Simulation summary

Compound	Space group	observed	Theory	Calculated least direct gap [eV]
monoclinic CaLaMo2O6	Pm, no. 6	-	hybrid DFT (HSE06)	1.44
EuIn2As2	P63/mmc	EuIn2As2 (P63/mmc): band gap = 0.1 eV (doped, infrared interband onset)	r²SCAN0	0.94